Computed values

Calculations on Nb₄B₂SnO (space group P-6m2, #187) with DFT-PBEsol yield a c33 of 310.6 GPa, a c44 of 72.25 GPa, a ν (Hill average) of 0.308, an aggregate compressional wave velocity V_P of 6.167 km/s, a shear sound speed (polycrystalline) of 3.251 km/s and a Debye temperature from elastic constants of 450.3 K.
With vdW-DF3-opt2, we obtain for Ca₃Al₂Si₃O₁₂ garnet a c33 of 310 GPa, a c44 of 98.2 GPa and a c66 of 98.2 GPa. When it is measured, the C44 is 102.9 GPa (grossular garnet, single crystal, 300 K).
With DFT-r2SCAN, we obtain for hexagonal TaB₂ a c33 of 455.8 GPa, a c44 of 224.2 GPa, a ν (Hill average) of 0.228, an aggregate compressional wave velocity V_P of 6.966 km/s, a shear sound speed (polycrystalline) of 4.134 km/s and a Debye temperature from elastic constants of 651.7 K. Experimentally, it has a Debye temperature of 452 K (calorimetric, low temperature, acoustic modes only convention, low-temperature heat capacity).
Calculations on ScYO₃ (space group R-3, #148) with DFT-r2SCAN yield a c33 of 222.1 GPa, a c44 of 76.15 GPa, a ν (Hill average) of 0.307, an aggregate compressional wave velocity V_P of 7.554 km/s, a shear sound speed (polycrystalline) of 3.984 km/s and a Debye temperature from elastic constants of 562.5 K.
Calculations on C54-TiSi₂ with rev-vdW-DF2 yield a c33 of 398 GPa, a c44 of 72.0 GPa and a c66 of 115 GPa.
With DFT-PBEsol, we obtain for WVSi₄ (space group P4/nmm, #129) a c33 of 489.1 GPa, a c44 of 214.2 GPa, a ν (Hill average) of 0.176, an aggregate compressional wave velocity V_P of 7.674 km/s, a shear sound speed (polycrystalline) of 4.812 km/s and a Debye temperature from elastic constants of 671.7 K.
With DFT-PBEsol, we obtain for Ta₂Pd (space group P4/nmm, #129) a c33 of 289.4 GPa, a c44 of 93.73 GPa, a ν (Hill average) of 0.345, an aggregate compressional wave velocity V_P of 4.505 km/s, a shear sound speed (polycrystalline) of 2.191 km/s and a Debye temperature from elastic constants of 287.3 K.
With DFT-PBE, we obtain for crocoite (PbCrO₄) a c33 of 45.2 GPa, a c44 of 21.9 GPa and a c66 of 15.8 GPa.
With DFT-HSE06, we obtain for CuH (space group P6₃mc, #186) a c33 of 154 GPa, a c44 of 39.7 GPa and a c66 of 36.8 GPa.
With BEEF-vdW, we obtain for gamma-TiAl (space group P4/mmm, #123) a c33 of 173 GPa, a c44 of 115 GPa and a c66 of 42.2 GPa.
With DFT (LDA), we obtain for AgPO₃ (space group R-3, #148) a c33 of 253.2 GPa, a c44 of 26.01 GPa and a ν (Hill average) of 0.343.
With DFT-r2SCAN, we obtain for Mg3MoO6 (space group R3) a c33 of 266.6 GPa, a c44 of 74.76 GPa, a ν (Hill average) of 0.276, an aggregate compressional wave velocity V_P of 7.936 km/s, a shear sound speed (polycrystalline) of 4.415 km/s and a Debye temperature from elastic constants of 670.0 K.
Calculations on SrRhZn (space group P4/nmm) with DFT-PBEsol yield a c33 of 39.30 GPa, a c44 of 14.18 GPa, a ν (Hill average) of 0.258, an aggregate compressional wave velocity V_P of 3.306 km/s, a shear sound speed (polycrystalline) of 1.889 km/s and a Debye temperature from elastic constants of 220.2 K.
With vdW-DF2, we obtain for CdGaBiSe (space group R3m, #160) a c33 of 61.62 GPa, a c44 of 12.17 GPa, a ν (Hill average) of 0.304, an aggregate compressional wave velocity V_P of 2.974 km/s, a shear sound speed (polycrystalline) of 1.578 km/s and a Debye temperature from elastic constants of 160.9 K.
Calculations on Ti3Pt4 (space group I4/mmm) with DFT-PBEsol yield a c33 of 317.7 GPa, a c44 of 87.71 GPa and a ν (Hill average) of 0.363.
Calculations on CO₂ (space group P4₂/mnm, #136) with DFT (LDA) yield a c33 of 31.93 GPa, a c44 of 14.40 GPa and a ν (Hill average) of 0.289. In experiments on CO2 (Pa-3), the Poisson's ratio is 0.26 (80 K).